Simulation summary

At the GW (G0W0@r²SCAN) level, LaCrN3 [C2/c] shows a quasiparticle weight at conduction bottom of 0.72. At the r²SCAN+rVV10 level, P-3m1 Ti2O(01-11) on P-4m2 Si3Ge(210) [diamond structure (310)] shows a shortest distance across of 2.43 Å and an interface dipole of -1.27 eV. According to r²SCAN+rVV10, amorphous B58Si25H9C8 at 1.872 g/cm³ (remark: a learned potential made the glass) has a Cahill-Pohl minimum thermal conductivity at 300 K of 1.4 W/(m K), a Cahill-Pohl minimum thermal conductivity at high temperature of 1.9 W/(m K), a longitudinal speed of sound of 8.38 km/s and a transverse speed of sound of 5.17 km/s. At the HSE06 with spin–orbit coupling level, holes in InSe [I4/mmm] shows a Seebeck coefficient at 300 K (doping 1e+18 per cm³) of 136 μV/K, a Seebeck coefficient at 300 K (doping 1e+19 per cm³) of 223 μV/K, a Seebeck coefficient at 300 K (doping 1e+20 per cm³) of 85 μV/K and a Seebeck coefficient at 300 K (doping 1e+21 per cm³) of 34 μV/K. At the DFT-r2SCAN level, MnRu2Sb [Fm-3m] shows a states at Fermi level with spin-orbit coupling of 0.41 per eV per atom. At the r²SCAN+rVV10 with HSE06 band edges level, the CsCuO(010)/MoSe2(0001) interface, lattice match 2 shows a valence offset (film less substrate) of 0.712 eV and a conduction offset (film less substrate) of 1.50 eV. At the DFT-r2SCAN level, AsSU [I4/mmm] shows a net moment of 0.80 μB/atom. Experiment gives AsSU (P4/nmm) a saturation moment per atom of 0.39 μB (4.2 K, spontaneous moment from easy-axis magnetisation). At the r²SCAN+rVV10 level, AsCl6CsGe [P312] shows an energy of formation of -1.18 eV/atom. According to r²SCAN+rVV10, AsAuKRb [Ama2] has a quadrupole coupling size (K) of 1.48 MHz, a highest NQR line (K) of 0.802 MHz, a field gradient Vzz (As) of -10.0 ×10²¹ V/m², a field gradient's asymmetry (As) of 0.05, a quadrupole coupling size (As) of 75.4 MHz and a highest NQR line (As) of 37.7 MHz. According to r²SCAN+rVV10 with HSE06 band edges, the AlF3(10-14)/cubic PbTiO3(110) interface has a valence offset (film less substrate) of -3.83 eV and a conduction offset (film less substrate) of 4.21 eV. At the DFT-PBEsol level, BInSb2 [P-4m2] (ε_[100] = +1%, uniaxial) shows a lowest optical phonon at the zone centre (negative if imaginary) of 22.34 cm⁻¹. According to r²SCAN+rVV10, Au(001) on CaTiO3(001) (orthorhombic perovskite structure) has a spacing of 2.22 Å. At the DFT-r2SCAN level, GaS4Sc5 [I4/m] shows a colour CIELAB (L*) of 73, a colour CIELAB (a*) of -1, a colour CIELAB (b*) of 7 and a colour CIELAB (C*) of 7. At the r²SCAN+rVV10 level, Na3S6Sr2U [C2/m] shows an energy above hull of 0.0 meV/atom, a cohesive energy of 4.53 eV/atom, a density of 3.85 g/cm³ and a formation energy with spin-orbit coupling of -1.892 eV/atom. According to DFT-r2SCAN, Sr2NiPdGa4 [Amm2] has an electrons per atom (filled shells, Ga 4p) of 2.4 and a band centre from the Fermi level (filled shells, Ga 4p) of -2.72 eV. According to DFT-PBEsol, a (010) slab of BaCuLaS3 [P2_1/m] (8.1-Å-thick slab) has a theoretical smallest direct gap of 1.562 eV. At the DFT-r2SCAN level, Ta2TiW3 [P4/mmm] shows a unscreened plasma energy of free electrons of 7.29 eV, a least unscreened plasma energy over polarisations of 6.71 eV, a lowest plasmon of 14.93 eV, a plasmonic quality −ε1/ε2 at 633 nm of 0.12, a sunlight absorbed by an opaque piece of 35 % and a daylight through a 10 nm film of 29 %. At the r²SCAN+rVV10 level, a random mixed crystal of TiTeSe [P-3m1] shows a volume of 25.0 Å³/atom. At the r²SCAN+rVV10 level, CuMnTe4 [P2_1/c] shows a mean Bader charge (Cu) of 0.31 e, a mean Bader charge (Mn) of 0.94 e and a mean Bader charge (Te) of -0.31 e. According to DFT-r2SCAN, Cr4TaV [F-43m] has a unscreened plasma energy of free electrons of 3.95 eV, a lowest plasmon of 10.42 eV, a sunlight absorbed by an opaque piece of 37 %, a daylight through a 10 nm film of 8 % and a mean interband ε2 from 800 to 2500 nm of 36. At the r²SCAN shifted to the HSE06 gap level, Cs2Zn(N3)4 [Pca21] shows a refractive index at long wavelengths of 1.76, an electronic permittivity of 3.11, a refractive index at 589 nm of 1.80, a birefringence at long wavelengths of 0.351, a birefringence at 589 nm of 0.384 and a Abbe number of 27. At the DFT-r2SCAN level, ordered ZnSe0.5S0.5 [P-4m2] (300 K) shows a lattice thermal conductivity (a) of 20 W/(m K), a lattice thermal conductivity (b) of 20 W/(m K) and a lattice thermal conductivity (c) of 18 W/(m K). According to r²SCAN with HSE06 band edges, the point defect F(O) in cubic double perovskite barium magnesium tungstate (remark: further charges may be stable) has a zero phonon line (hole capture at charge 0) of 3.38 eV, a relaxation energy (hole capture at charge 0) of 0.99 eV, a mean phonon energy (hole capture at charge 0) of 77 meV, a lower bound on the Huang Rhys factor (hole capture at charge 0) of 12.9, a classical barrier to nonradiative capture (hole capture at charge 0) of 1.43 eV and an emission peak if radiative (hole capture at charge 0) of 2.39 eV. At the DFT-r2SCAN level, AuCuGe [P4/nmm] shows a colour CIELAB (L*) of 88, a colour CIELAB (a*) of -2, a colour CIELAB (b*) of 0.00 and a colour CIELAB (C*) of 2. According to DFT-HSE06, LiMgNaSiTe4 [P2_1/c] has a theoretical band gap of 2.36 eV. According to r²SCAN+rVV10, Fm-3m Au(100) on P21/c ZrO2(11-1), fit 2 (remark: this method failed a lab check: work of separation) has a work of separation of 0.828 J/m². At the r²SCAN+rVV10 with HSE06 band edges level, Ni3P(110) on FeSi(110) (remark: this method failed a lab check: a barrier's change between two metals on one substrate) shows an electron barrier of 0.79 eV and a hole barrier of 0.66 eV. At the DFT-r2SCAN level, a neutral Ca vacancy in CaCu2O4 [I41/a] (Ca-rich) shows a unrelaxed formation energy of 11.15 eV and a change of net moment of 2 μB. At the r²SCAN+rVV10 with HSE06 band edges level, substitutional Tm on the Ag site in silver gallium aluminum telluride (Ag2GaAlTe4) [No. 82] (Wyckoff site 2a, x = 0, y = 0, z = 0) (remark: further charges may be stable) shows an emission width at 300 K (hole capture at charge +1) of 0.22 eV. According to DFT-r2SCAN, orthorhombic perovskite lutetium cobalt oxide has a net moment of 0.00 μB/atom. According to DFT-r2SCAN, AgSnTeS4 [Imma] has a reflectance (450 nm) of 45 %, a reflectance (550 nm) of 39 %, a reflectance (633 nm) of 34 % and a reflectance (650 nm) of 32 %. At the DFT-r2SCAN level, HfPd6Zn5 [Cmmm] shows an electrons per atom (filled shells, Hf 5d) of 3.0, a band centre from the Fermi level (filled shells, Hf 5d) of -3.49 eV, an electrons per atom (filled shells, Pd 4d) of 9.4, a band centre from the Fermi level (filled shells, Pd 4d) of -3.65 eV, an electrons per atom (filled shells, Zn 3d) of 10 and a band centre from the Fermi level (filled shells, Zn 3d) of -7.61 eV.